Calculated properties

monoclinic SrGeTa2O8 (C2/m) by DFT (PBEsol) => static dielectric constant ε0 9
orthorhombic CaB2C6 (Fmm2) by r2SCAN meta-GGA => static dielectric constant ε0 14
trigonal Mn4Nb2O9 (P-3c1) by PBE+U => static dielectric constant ε0 21 [lab value: static permittivity 16 (at microwave frequency)]
Sr2MnSi2O7 (P-421m) by r2SCAN+U and HSE06 => static dielectric constant ε0 9 [lab value: static permittivity 8.8 (polycrystal, microwave measurement)]